## Pd2PTe2 [P63/mmc]
r²SCAN+rVV10 results
volume: 21 Å³ per atom

## AgInCr4Se8 [F-43m]
DFT-r2SCAN results
volume: 22 Å³ per atom

## MgO<sub>6</sub>V<sub>3</sub> [P1]
r²SCAN+U results
volume: 11 Å³ per atom

## B<sub>4</sub>Ir<sub>2</sub>Ti [Immm]
DFT-PBEsol results
volume: 9 Å³ per atom

## BiTe [Fm-3m], +0.75% biaxial strain parallel to (001)
GFN1-xTB (tight binding) results
volume: 31 Å³ per atom
experimental value: unstrained BiTe (Fm-3m): volume 33.85 Å³/atom (diffraction)

## AsHfTa [Pnma]
DFT-r2SCAN results
volume: 18 Å³ per atom

## Cr<sub>5</sub>MoV<sub>4</sub> [P4/mmm]
DFT-r2SCAN results
volume: 13 Å³ per atom

## IrLa<sub>2</sub> [P-3m1]
DFT-r2SCAN results
volume: 36 Å³ per atom

## Ge<sub>4</sub>La<sub>3</sub>N<sub>11</sub>Ti<sub>2</sub> [Pba2]
DFT-r2SCAN results
volume: 15 Å³ per atom

## MgAuSb [F-43m], +1% biaxial strain in the (001) plane
PET-OMAD-S (machine-learned potential) results
volume: 23 Å³ per atom

## Eu<sub>3</sub>GdO<sub>16</sub>V<sub>4</sub> [C222]
DFT-r2SCAN results
volume: 14 Å³ per atom

## Li<sub>2</sub>S<sub>2</sub>Sr [I4<sub>1</sub>/amd]
DFT-PBEsol results
volume: 22 Å³ per atom

## Ge7Se6Te [C2/m], at 3 GPa
DFT-r2SCAN results
volume: 22 Å³ per atom

## NaAlPb2O6 [R3]
DFT-HSE06 results
volume: 12 Å³ per atom

## La2Lu2SiGeO [P4/mmm], 2 + 2 superlattice
DFT-PBEsol results
volume: 22 Å³ per atom

## Ti<sub>3</sub>Al<sub>0.5</sub>Ge<sub>0.5</sub>C<sub>2</sub> [P6<sub>3</sub>/mmc], random solid solution
DFT-r2SCAN results
volume: 12 Å³ per atom

## Mn<sub>2</sub>NiPdPt<sub>2</sub>Ru<sub>2</sub> [C2/m]
PET-OMat-S (machine-learned potential) results
volume: 14 Å³ per atom

## AgAs<sub>2</sub>PuZn [P3m1]
DFT-r2SCAN results
volume: 22 Å³ per atom

## Co<sub>3</sub>Ni<sub>2</sub>Pt<sub>2</sub>Ru [P-4m2], pressure: 4 GPa
DFT-PBEsol results
volume: 12 Å³ per atom

## Ga<sub>4</sub>Pu [Imma]
DFT-r2SCAN results
volume: 19 Å³ per atom

## Sc2TaRh3 [Cmmm]
DFT-r2SCAN results
volume: 16 Å³ per atom

## AsCdInS [R3m]
r²SCAN0 results
volume: 27 Å³ per atom

## CaO<sub>3</sub>Ti [R3c]
PET-OMAD-S+D3(BJ) (machine-learned potential) results
volume: 11 Å³ per atom
experimental value: CaO3Ti (Pnma): volume 11.17 Å³/atom (diffraction)

## Cl<sub>9</sub>Cs<sub>3</sub>LaNa<sub>2</sub> [P-3m1]
r²SCAN+rVV10 results
volume: 32 Å³ per atom